Calculated properties

CoPd5P (space group P4/mmm) / r²SCAN / magnetisation 0.33 T / spin polarisation at Fermi level 13 %
CoPdIrO₆ (space group P3̄1c) / r²SCAN+U / magnetisation 0.001 T / spin polarisation at Fermi level -19 %
Ba₃Ca₂Bi₃ (space group P6₃/mcm) / r²SCAN+rVV10 / magnetisation 0.037 T
YFeSbO₆ (space group P312) / r²SCAN+U / magnetisation 0.42 T
Gd₃YAl₄O₁₂ (space group Pm) / r²SCAN / magnetisation 0.40 T
Zr₅Hg₃ (space group P4/mmm) / r²SCAN / magnetisation 0.025 T / spin polarisation at Fermi level 1 %
Rb₃La₃NpO₈ (space group R3̄m) / r²SCAN+U / magnetisation 0.11 T
CrNi₁₄Sb (space group P4/mmm) / r²SCAN / magnetisation 0.30 T / spin polarisation at Fermi level -80 %
CoNi₈ (space group I4/mmm) / r²SCAN / magnetisation 0.97 T / spin polarisation at Fermi level -68 %
C22H20CuN4O6 (space group P-1) / r²SCAN+rVV10 / magnetisation 0.024 T
GaCr(BO3)2 (space group R-3) / r²SCAN+U / magnetisation 0.41 T
cubic perovskite strontium ferrate(IV) / r²SCAN+U / magnetisation 0.82 T / spin polarisation at Fermi level 97 % [observed: saturation moment per atom 0.7 μB (in a saturating field, 4 K, pulsed-field magnetization along [111])]